compound & space group & theory & result & measured \\
\hline
CrTi3V2(PO4)6 & R3, no. 146 & r²SCAN+U & electric field gradient Vzz at Cr 0.50 ×10²¹ V/m²; quadrupole asymmetry parameter for chromium 0.00; unsigned quadrupole coupling constant (QCC) of Cr 1.81 MHz; max. NQR freq. (Cr) 0.905 MHz & - \\
LiLaBe2H8 & P-3, no. 147 & DFT-r2SCAN & electric field gradient Vzz at Li -0.05 ×10²¹ V/m²; quadrupole asymmetry parameter for lithium 0.00; unsigned quadrupole coupling constant (QCC) of Li 0.048 MHz; max. NQR freq. (Li) 0.024 MHz; electric field gradient Vzz at La -10.1 ×10²¹ V/m²; quadrupole asymmetry parameter for lanthanum 0.00 & - \\
C4H8Br2CdN8 & P2_1/c, no. 14 & r²SCAN+rVV10 & electric field gradient Vzz at Cd -5.86 ×10²¹ V/m²; quadrupole asymmetry parameter for cadmium 0.21; electric field gradient Vzz at Br -13.6 ×10²¹ V/m²; quadrupole asymmetry parameter for bromine 0.29; unsigned quadrupole coupling constant (QCC) of Br 101 MHz; max. NQR freq. (Br) 51.4 MHz & - \\
C10H15AuClOP & P-1 & r²SCAN+rVV10 & electric field gradient Vzz at P 7.84 ×10²¹ V/m²; quadrupole asymmetry parameter for phosphorus 0.58; electric field gradient Vzz at O 12.3 ×10²¹ V/m²; quadrupole asymmetry parameter for oxygen 0.93; unsigned quadrupole coupling constant (QCC) of O 7.59 MHz; max. NQR freq. (O) 2.03 MHz & - \\
Zr2AlSi3 & Amm2, no. 38 & DFT-r2SCAN & electric field gradient Vzz at Al -1.61 ×10²¹ V/m²; quadrupole asymmetry parameter for aluminum 0.01; unsigned quadrupole coupling constant (QCC) of Al 5.69 MHz; max. NQR freq. (Al) 1.71 MHz & - \\
YBi2InO6 & P2_1/c, no. 14 & DFT-r2SCAN & electric field gradient Vzz at In 2.31 ×10²¹ V/m²; quadrupole asymmetry parameter for indium 0.68; unsigned quadrupole coupling constant (QCC) of In 43.2 MHz; max. NQR freq. (In) 6.92 MHz & - \\
Cs2BaI2Cl2 & I4/mmm, no. 139 & r²SCAN+rVV10 & electric field gradient Vzz at Cl 0.97 ×10²¹ V/m²; quadrupole asymmetry parameter for chlorine 0.15; unsigned quadrupole coupling constant (QCC) of Cl 1.91 MHz; max. NQR freq. (Cl) 0.957 MHz & - \\
Fe2CoAl2B2 & Cmmm, no. 65 & DFT-r2SCAN & electric field gradient Vzz at Fe 0.65 ×10²¹ V/m²; quadrupole asymmetry parameter for iron 0.84; electric field gradient Vzz at Co 1.33 ×10²¹ V/m²; quadrupole asymmetry parameter for cobalt 0.48; unsigned quadrupole coupling constant (QCC) of Co 13.5 MHz; max. NQR freq. (Co) 2.82 MHz & - \\
CaBi15Ti12O48 & P1 & DFT-r2SCAN & electric field gradient Vzz at Ca 1.98 ×10²¹ V/m²; quadrupole asymmetry parameter for calcium 0.75; unsigned quadrupole coupling constant (QCC) of Ca 1.95 MHz; max. NQR freq. (Ca) 0.394 MHz & - \\
Y2Cu4GaSi3 & P-4m2, no. 115 & DFT-r2SCAN & electric field gradient Vzz at Y 4.19 ×10²¹ V/m²; quadrupole asymmetry parameter for yttrium 0.33; electric field gradient Vzz at Ga -7.30 ×10²¹ V/m²; quadrupole asymmetry parameter for gallium 0.00; unsigned quadrupole coupling constant (QCC) of Ga 30.2 MHz; max. NQR freq. (Ga) 15.1 MHz & - \\
Cu2GaSe2S & Cc, no. 9 & DFT-r2SCAN & electric field gradient Vzz at Ga -2.83 ×10²¹ V/m²; quadrupole asymmetry parameter for gallium 0.72; unsigned quadrupole coupling constant (QCC) of Ga 11.7 MHz; max. NQR freq. (Ga) 6.34 MHz; electric field gradient Vzz at S 5.51 ×10²¹ V/m²; quadrupole asymmetry parameter for sulfur 0.17 & - \\
La3Pd4Cu2 & C2/m, no. 12 & DFT-r2SCAN & electric field gradient Vzz at Cu 6.42 ×10²¹ V/m²; quadrupole asymmetry parameter for copper 0.01; unsigned quadrupole coupling constant (QCC) of Cu 34.2 MHz; max. NQR freq. (Cu) 17.1 MHz & - \\
Ru2AlGe & P4/mmm, no. 123 & DFT-r2SCAN & electric field gradient Vzz at Ru -3.11 ×10²¹ V/m²; quadrupole asymmetry parameter for ruthenium 0.12; unsigned quadrupole coupling constant (QCC) of Ru 34.5 MHz; max. NQR freq. (Ru) 10.3 MHz; electric field gradient Vzz at Al -0.97 ×10²¹ V/m²; quadrupole asymmetry parameter for aluminum 0.00 & - \\
Pd2Pt5Bi & Pbam, no. 55 & DFT-r2SCAN & electric field gradient Vzz at Pd -3.87 ×10²¹ V/m²; quadrupole asymmetry parameter for palladium 0.55; unsigned quadrupole coupling constant (QCC) of Pd 61.8 MHz; max. NQR freq. (Pd) 17.6 MHz; electric field gradient Vzz at Bi -11.4 ×10²¹ V/m²; quadrupole asymmetry parameter for bismuth 0.88 & - \\
paraelectric hexagonal yttrium manganate & - & r²SCAN+U & electric field gradient Vzz at Y 11.5 ×10²¹ V/m²; quadrupole asymmetry parameter for yttrium 0.00; electric field gradient Vzz at Mn -0.73 ×10²¹ V/m²; quadrupole asymmetry parameter for manganese 0.12; unsigned quadrupole coupling constant (QCC) of Mn 5.86 MHz; max. NQR freq. (Mn) 1.75 MHz & - \\
PbSiTe3 & C2/m, no. 12 & r²SCAN+rVV10 & electric field gradient Vzz at Pb -15.2 ×10²¹ V/m²; quadrupole asymmetry parameter for lead 0.91; electric field gradient Vzz at Si -2.66 ×10²¹ V/m²; quadrupole asymmetry parameter for silicon 0.65 & - \\
Cs3KPb4 & Cmcm, no. 63 & DFT-r2SCAN & electric field gradient Vzz at K -4.35 ×10²¹ V/m²; quadrupole asymmetry parameter for potassium 0.17; unsigned quadrupole coupling constant (QCC) of K 6.35 MHz; max. NQR freq. (K) 3.19 MHz & - \\
LaFeCoSi2 & I-4m2, no. 119 & DFT-r2SCAN & electric field gradient Vzz at La -8.79 ×10²¹ V/m²; quadrupole asymmetry parameter for lanthanum 0.00; unsigned quadrupole coupling constant (QCC) of La 43.8 MHz; max. NQR freq. (La) 9.38 MHz; electric field gradient Vzz at Fe -0.58 ×10²¹ V/m²; quadrupole asymmetry parameter for iron 0.00 & - \\
BiCl2F & Immm, no. 71 & r²SCAN+rVV10 & electric field gradient Vzz at Bi 22.2 ×10²¹ V/m²; quadrupole asymmetry parameter for bismuth 0.63; unsigned quadrupole coupling constant (QCC) of Bi 227 MHz; max. NQR freq. (Bi) 36.5 MHz; electric field gradient Vzz at Cl -9.37 ×10²¹ V/m²; quadrupole asymmetry parameter for chlorine 0.44 & - \\
Sr2Ir2InSi & P4mm, no. 99 & DFT-r2SCAN & electric field gradient Vzz at In -5.89 ×10²¹ V/m²; quadrupole asymmetry parameter for indium 0.00; unsigned quadrupole coupling constant (QCC) of In 110 MHz; max. NQR freq. (In) 18.3 MHz; electric field gradient Vzz at Si 1.58 ×10²¹ V/m²; quadrupole asymmetry parameter for silicon 0.00 & - \\
Rb2Hg2Te2S & C2/m & r²SCAN+rVV10 & electric field gradient Vzz at Rb 4.72 ×10²¹ V/m²; quadrupole asymmetry parameter for rubidium 0.29; unsigned quadrupole coupling constant (QCC) of Rb 15.2 MHz; max. NQR freq. (Rb) 7.72 MHz; electric field gradient Vzz at Te 23.8 ×10²¹ V/m²; quadrupole asymmetry parameter for tellurium 0.75 & - \\
LaZnGa2Al & I-4m2, no. 119 & DFT-r2SCAN & electric field gradient Vzz at La 5.46 ×10²¹ V/m²; quadrupole asymmetry parameter for lanthanum 0.00; unsigned quadrupole coupling constant (QCC) of La 27.2 MHz; max. NQR freq. (La) 5.83 MHz; electric field gradient Vzz at Zn -3.29 ×10²¹ V/m²; quadrupole asymmetry parameter for zinc 0.00 & - \\
Ti2FeRh5 & Pbam & DFT-r2SCAN & electric field gradient Vzz at Ti -0.66 ×10²¹ V/m²; quadrupole asymmetry parameter for titanium 0.02; unsigned quadrupole coupling constant (QCC) of Ti 3.95 MHz; max. NQR freq. (Ti) 0.846 MHz; electric field gradient Vzz at Fe 1.92 ×10²¹ V/m²; quadrupole asymmetry parameter for iron 0.14 & - \\
NaAuS4O14 & P2_1/c, no. 14 & DFT-r2SCAN & electric field gradient Vzz at Na 0.49 ×10²¹ V/m²; quadrupole asymmetry parameter for sodium 0.49; unsigned quadrupole coupling constant (QCC) of Na 1.23 MHz; max. NQR freq. (Na) 0.638 MHz & - \\
Na2Co(NO3)4 & P21/c & r²SCAN+U & electric field gradient Vzz at Co -2.63 ×10²¹ V/m²; quadrupole asymmetry parameter for cobalt 0.62; unsigned quadrupole coupling constant (QCC) of Co 26.7 MHz; max. NQR freq. (Co) 5.49 MHz & - \\
LaPt2Zn3 & C2/m, no. 12 & DFT-r2SCAN & electric field gradient Vzz at La -6.09 ×10²¹ V/m²; quadrupole asymmetry parameter for lanthanum 0.76; unsigned quadrupole coupling constant (QCC) of La 30.3 MHz; max. NQR freq. (La) 6.10 MHz & - \\
Li2AgAsI6 & R3, no. 146 & r²SCAN+rVV10 & electric field gradient Vzz at Ag -0.194 ×10²¹ V/m²; quadrupole asymmetry parameter for silver 0.00; electric field gradient Vzz at As 0.56 ×10²¹ V/m²; quadrupole asymmetry parameter for arsenic 0.00; unsigned quadrupole coupling constant (QCC) of As 4.23 MHz; max. NQR freq. (As) 2.12 MHz & - \\
strontium zirconium trioxide (SrZrO3) & P4/mbm, no. 127 & DFT-r2SCAN & electric field gradient Vzz at Sr 8.89 ×10²¹ V/m²; quadrupole asymmetry parameter for strontium 0.51; unsigned quadrupole coupling constant (QCC) of Sr 65.5 MHz; max. NQR freq. (Sr) 10.7 MHz; electric field gradient Vzz at Zr 0.38 ×10²¹ V/m²; quadrupole asymmetry parameter for zirconium 0.00 & SrZrO3 (Pnma): field gradient asymmetry = 0.62 (for Sr, by nuclear magnetic resonance), quadrupole coupling = 31.2 MHz (for Sr, for ⁸⁷Sr, by nuclear magnetic resonance) \\
Hf2TaGe6 & C222, no. 21 & DFT-r2SCAN & electric field gradient Vzz at Hf 4.05 ×10²¹ V/m²; quadrupole asymmetry parameter for hafnium 0.72; unsigned quadrupole coupling constant (QCC) of Hf 330 MHz; max. NQR freq. (Hf) 66.9 MHz; electric field gradient Vzz at Ta -7.42 ×10²¹ V/m²; quadrupole asymmetry parameter for tantalum 0.07 & - \\
RbUWO6 & Imma, no. 74 & r²SCAN+U & electric field gradient Vzz at Rb -0.34 ×10²¹ V/m²; quadrupole asymmetry parameter for rubidium 0.22; unsigned quadrupole coupling constant (QCC) of Rb 1.11 MHz; max. NQR freq. (Rb) 0.560 MHz; electric field gradient Vzz at W 9.24 ×10²¹ V/m²; quadrupole asymmetry parameter for tungsten 0.25 & - \\
CaMg4Zn & Pmma, no. 51 & DFT-r2SCAN & electric field gradient Vzz at Ca 1.52 ×10²¹ V/m²; quadrupole asymmetry parameter for calcium 0.52; unsigned quadrupole coupling constant (QCC) of Ca 1.50 MHz; max. NQR freq. (Ca) 0.313 MHz; electric field gradient Vzz at Zn -1.11 ×10²¹ V/m²; quadrupole asymmetry parameter for zinc 0.78 & - \\
Ag5In & C2/m, no. 12 & DFT-r2SCAN & electric field gradient Vzz at In -0.61 ×10²¹ V/m²; quadrupole asymmetry parameter for indium 0.99; unsigned quadrupole coupling constant (QCC) of In 11.4 MHz; max. NQR freq. (In) 1.73 MHz & - \\